## trigonal LiCuGe₃Te₄ (space group P3m1)
r2SCAN+D4 results
crystal density: 5.36 g/cm³

## hexagonal CsPbI₃ (space group P6₃/mmc)
r2SCAN+rVV10 results
volume: 47.0 Å³/atom
experiment: CsPbI3 (Pnma): volume = 47.46 Å³/atom (295 K, diffraction)

## ZrTa2C3 (space group Immm), (001) surface, 19.3 Å film
PBE results
workfunction: 4.22 eV

## ScSbSeTe2 (space group R3m), sheet, 1 layer
PBE+D3(BJ) results
cleavage energy: 0.59 J m-2